Compound; Symmetry; System; lab value; Theory; Remark; Result
Ga2SiO5; P21/m; -; -; r²SCAN; -; "density 4.88 g/cm³; cohesive energy 5.48 eV/atom"
Pt4Be3; Im-3m; -; -; r²SCAN; -; "density 15.55 g/cm³; energy above competing phases 40 meV/atom; cohesive energy 5.56 eV/atom; states at Fermi level 0.26 per eV per atom"
CuSnO2; No. 99; sheet, 1 layer; -; DFT-LDA; doubtful; cleavage energy 0.4 J/m2
Na3In(PO4)2; No. 12; -; -; r²SCAN; -; "density 3.74 g/cm³; energy above competing phases -14 meV/atom; cohesive energy 4.89 eV/atom"
Rb3Lu2(AsO4)3; No. 167; -; -; r²SCAN; -; net moment 0.0 μB/atom
Lu2Bi2O5Se; No. 119; -; -; HSE06+D3; -; energy of formation -2.2 eV/atom
ordered MoSb0.5P0.5; No. 187; -; -; r²SCAN; -; "density of states within about 0.2 eV of the Fermi level 0.553 states/eV per atom; mean Fermi velocity 4.985 10⁵ m/s; shear modulus (Hill average) 104.8 GPa; Young's modulus (Hill average) 264.6 GPa; elastic constant C11 267.3 GPa; elastic constant C12 104.0 GPa"
rock salt TiC; No. 225; -; volume 10.13 Å³/atom (diffraction); GGA-PBE; -; volume 10 Å³/atom
Ga2AlAs3; P-4m2; +1.5% biaxial strain in the (110) plane; -; PBE+D3(BJ); -; calculated band gap 0.6 eV
WBr2Cl4; No. 2; -; -; HSEsol; -; net moment 0.0 μB/atom
KCrAs; P4/nmm; -; -; r²SCAN; -; "density 3.68 g/cm³; cohesive energy 2.83 eV/atom; states at Fermi level 0.39 per eV per atom"
UMnPN; No. 129; -; -; r²SCAN+rVV10; -; net moment 0.0 μB/atom
Nb3Au2; No. 139; -; -; r²SCAN; -; "density 12.63 g/cm³; energy above competing phases -49 meV/atom; cohesive energy 5.42 eV/atom; states at Fermi level 0.68 per eV per atom"
BaNiRuP2; No. 119; -; -; r²SCAN; -; energy of formation -0.9 eV/atom
CsGaCl4; No. 62; -; -; HSE; -; calculated band gap 6.1 eV
3R-MoS2; R3m; sheet, 2 layers; -; PBE+D3(BJ); -; cleavage energy 0.5 J/m2